Calculated properties

Q: What does r²SCAN+U+rVV10 give for Ni(NH3)2Br2 (C2/m)?
A: The energy above the ground-state hull is 0.0 meV per atom and the mass per unit volume is 3.25 g/cm^3.

Q: What does r2SCAN give for Pd$_{4}$AuSb (C2/m, no. 12)?
A: The density of states at the Fermi level with spin-orbit coupling is 0.42 per eV per atom.

Q: What does r²SCAN+rVV10 give for TbZrSb (I4/mmm, no. 139)?
A: The percent expansion of the a axis for 1% volume expansion is 0.36 and the % change in c per 1% change in cell volume is 0.28.

Task: estimate the r2SCAN result for InAl3P4 (P-43m).
Answer: average linear TEC at T = 100 K 0.3 ×10⁻⁶ K⁻¹, average linear TEC at T = 200 K 2.7 ×10⁻⁶ K⁻¹, average linear TEC at T = 300 K 3.9 ×10⁻⁶ K⁻¹, average linear TEC at T = 400 K 4.5 ×10⁻⁶ K⁻¹, average linear TEC at T = 500 K 4.8 ×10⁻⁶ K⁻¹ and average linear TEC at T = 700 K 5.1 ×10⁻⁶ K⁻¹

Q: What does r2SCAN give for MnGa4 (Im-3m)?
A: The a is 5.569 Å.
When it is measured, a = 5.596 Å (cubic PtHg4 type, 300 K, powder X-ray diffraction).

Task: estimate the r²SCAN+rVV10 result for C$_{10}$H$_{14}$CoN$_{4}$O$_{8}$ (P$\bar{1}$, no. 2).
Answer: energy above the ground-state hull 157 meV per atom, cohesive energy E$_{c}$ 4.80 eV/atom and mass per unit volume 1.89 g/cm^3

Q: What does r2SCAN give for Zr$_{10}$Zn$_{3}$Bi$_{3}$ (P$\bar{6}$2m, no. 189)?
A: The σ$_{abs}$/V for a small spherical nanoparticle in water at λ = 400–700 nm is 16 μm²/μm³ and the σ$_{abs}$/V for a small spherical nanoparticle in water at λ = 700–1350 nm is 5.2 μm²/μm³.

Q: What does r²SCAN+U shifted to the HSE06 gap give for CoGaTeO6 (C2/c)?
A: The calculated excess of the optical onset over the energy gap is 0.08 eV, the energy at which direct absorption first reaches 10 per micrometre is 2.50 eV, the direct optical absorption coefficient α at λ = 589 nm is 0.00 per μm and the photovoltaic efficiency limit of a 0.5 μm film from direct optical transitions is 14.1 %.

Task: estimate the r2SCAN result for LaMg2SnSi (I4mm).
Answer: 450 nm reflectance 48 %, 550 nm reflectance 50 %, 633 nm reflectance 54 % and 650 nm reflectance 54 %

Q: What does r²SCAN+rVV10 give for CaAg$_{2}$HgCl$_{6}$ (R3, no. 146)?
A: The effective mass of electrons is 0.51 m₀.

Q: What does r²SCAN+rVV10 give for InNbF8 (P21/c)?
A: The mass per unit volume is 3.81 g/cm^3, the energy relative to the most stable decomposition products is 39 meV per atom and the cohesive energy E$_{c}$ is 4.76 eV/atom.

Task: estimate the HSE06 result for Sr2GaMoO6 (P21/c).
Answer: calculated E$_{g}$ 1.49 eV

Q: What does SCAN+rVV10 give for ReWCr$_{10}$ (P$\bar{1}$, no. 2)?
A: The density of states within about 0.4 eV of the Fermi energy is 0.757 states/eV per atom.

Task: estimate the r2SCAN result for a (110)-oriented surface of L12 MnNi$_{3}$ (outermost layer 2 Ni, subsurface MnNi).
Answer: electron work function 4.32 eV

Q: What does HSE06 give for Hf3TiO8 (Cmmm)?
A: The effective mass of electrons is 1.48 m₀.

Q: What does r²SCAN+rVV10 with HSE06 band edges give for a magnesium-on-aluminum substitution in ordered AgIn$_{0.5}$Al$_{0.5}$Se$_{2}$ (I$\bar{4}$, no. 82)?
A: The (0/-1) CTL above the VBM is 0.11 eV and the (0/-1) CTL below the CBM is 1.49 eV.